Calculated properties

When PdBr2F (space group Immm, orthorhombic) is calculated with r2SCAN+rVV10, the total magnetic moment per atom is 0.00 μB per atom.
When AlB2P2As (space group I-4m2, tetragonal) (uniaxial strain ∥ [001]: +1%) is calculated with HSE06@PBE, the theoretical smallest direct gap is 1.471 eV.
We ran PET-OMAD-S (machine-learned potential) on MoHfCO (space group P3m1, trigonal) and found that its min. optical phonon freq. at Γ (imag. as negative) is 135.3 cm-1.
We ran r2SCAN+rVV10 on PbSnF4 (space group Pmmn) and found that its cell volume per atom is 17.4 Å³/atom.
We ran r²SCAN on ThSbTe (space group P4/nmm, tetragonal) and found that its spectral bandwidth of optical hyperbolicity is 0.82 eV, its CIELAB chroma is 9, its L* colour parameter is 66, its CIE a* is -2, its b* (yellowness/blueness) is -8 and its minimum plasma energy over polarizations is 1.11 eV.
When Ag2BrCl (space group P4/mmm, tetragonal) is calculated with LDA, the bulk modulus B is 62 GPa.
We ran PET-OMat-S (machine-learned potential) on C54 TiGe2 (space group Fddd) (-2.25% biaxial strain in the (001) plane, other dimensions held) and found that its strain-induced change in total energy is 12.29 meV per atom and its average in-plane normal stress (+ tensile, − compressive) is -5.715 GPa.
When Mn3Ba2As2O2 (space group I4/mmm, tetragonal) (double counting: following, kelvin: 600) is calculated with PBEsol+DMFT at 600 K, the proportion of states on the magnetic ions at that gap's poorer edge is 28 %.
When jeppeite (K2Ti6O13) (space group C2/m) is calculated with r2SCAN+rVV10, the enthalpy of formation is -3.25 eV per atom.
When Al2InSc2N5 (space group Immm, orthorhombic) (uniaxial strain ∥ [100]: +1.5%) is calculated with PBEsol, the hole eff. mass (directional harmonic avg.) is 0.577 m_e, the strain-induced change in total energy is 2.809 meV per atom and the uniaxial stress σ (positive in tension) is 5.825 GPa.
When CaBiWO4(AsO4) (space group I-4) is calculated with HSE06, the theoretical bandgap is 4.21 eV.
When Nb3SeI7 (space group P3m1, trigonal) is calculated with HSE06, the theoretical direct band gap is 1.20 eV.
We ran PBEsol on AlTiCu2 (space group Fm-3m, cubic) and found that its temperature coefficient of the phonon-limited resistivity at 300 K is 0.36 % per K.
When a 2D form of MoNbSe4 (space group Cm, monoclinic) (1L) is calculated with r2SCAN+D3(BJ), the cleaving energy is 0.48 J/m².
When TaRhRu2 (space group P4/mmm) is calculated with PBEsol, the min. optical phonon freq. at Γ (imag. as negative) is 131.5 cm-1, the basal-plane ρe-ph at 300 K is 10.89 μΩ cm, the c-axis resistivity due to electron-phonon scattering at 300 K is 10.86 μΩ cm, the electron-phonon coupling parameter is 0.528 and the electronic mean free path at T = 300 K is 7.148 nm.
We ran RPBE on InPd2Ba2 (space group C2/c, monoclinic) (compare: mixture) and found that its RPBE equilibrium volume is 30.27 Å³/atom and its formation energy computed using the RPBE functional is -0.587 eV per atom.
We ran r2SCAN+U on VTiO4 (space group P2/c, monoclinic) and found that its enthalpy of formation is -2.85 eV per atom.
When Be4Au3Cu3Ir2 (space group P4/mmm, tetragonal) is calculated with r²SCAN, the enthalpy of formation is -0.29 eV per atom.
When BN (space group F-43m) is calculated with PBEsol, the average electron effective mass is 0.38 m_e.
When OsDyB2 (space group Pnma, orthorhombic) is calculated with r²SCAN, the shear modulus G is 137.3 GPa and the elastic modulus is 341 GPa.
When rock-salt TaC (space group Fm-3m) (at 8 GPa) is calculated with PET-OMAD-S (machine-learned potential) (remark: without LO-TO splitting), the highest Γ-point phonon frequency is 589 cm-1.
When NiCoY (space group Imma, orthorhombic) is calculated with r²SCAN, the total magnetic moment per atom is 0.00 μB per atom.
We ran r²SCAN on MoS2: monolayer MoS2 with 1 H added and 3 Mo removed, structure f3eee1 and found that its E_rel (start = 0) is -2.32 eV.
We ran r²SCAN on Pt2USi2 (space group P4/nmm, tetragonal) and found that its volumetric mass density is 12.97 g cm⁻³, its energy relative to competing phases is -104 meV per atom, its cohesive energy (E_coh) is 6.21 eV per atom and its total density of states (TDOS) at EF is 0.48 per eV per atom.
We ran PET-OMAD-S (machine-learned potential) on magnesium silver antimonide (MgAgSb) (space group F-43m, cubic) (pressurized to 1.5 GPa) and found that its cell volume per atom is 22.1 Å³/atom. As measured, MgAgSb (I-4c2) at ambient pressure has a volume of 22.27 Å³/atom (diffraction).
When CsCl-type RhMg (space group Pm-3m, cubic) is calculated with PBEsol, the cell volume per atom is 14.6 Å³/atom. In experiments on it, the volume is 14.88 Å³/atom (diffraction).
When WZrN (space group P4/nmm, tetragonal) is calculated with PET-OMAD-S (machine-learned potential), the C44 is 37.16 GPa, the Hill-averaged Poisson ratio is 0.362, the aggregate compressional wave velocity VP is 4.599 km/s, the aggregate shear-wave velocity VS is 2.137 km/s and the θD from the mean sound velocity is 297.5 K.
We ran r²SCAN on LaCaSrH7 (space group P3m1, trigonal) and found that its enthalpy of formation is -0.64 eV per atom.
We ran WC on NiCoFePd (space group Pmmm, orthorhombic) and found that its density of states within about 0.2 eV of the Fermi energy is 0.791 states/eV per atom, its Fermi velocity averaged over the Fermi surface is 3.293 10⁵ m/s, its electron spin polarization in an energy window around EF is -62.69 % and its largest atomic spin magnetic moment is 2.913 μ_B.
When AgVF7 (space group P21) is calculated with r2SCAN+U, the cell volume per atom is 15.1 Å³/atom.
We ran r²SCAN on Li7ONTe (space group Ima2, orthorhombic) and found that its energy relative to competing phases is 66 meV per atom and its cohesive energy (E_coh) is 3.17 eV per atom.
When NaCl-type strontium monotelluride (pressurized to 0.5 GPa) is calculated with PBE, the cell volume per atom is 37.4 Å³/atom.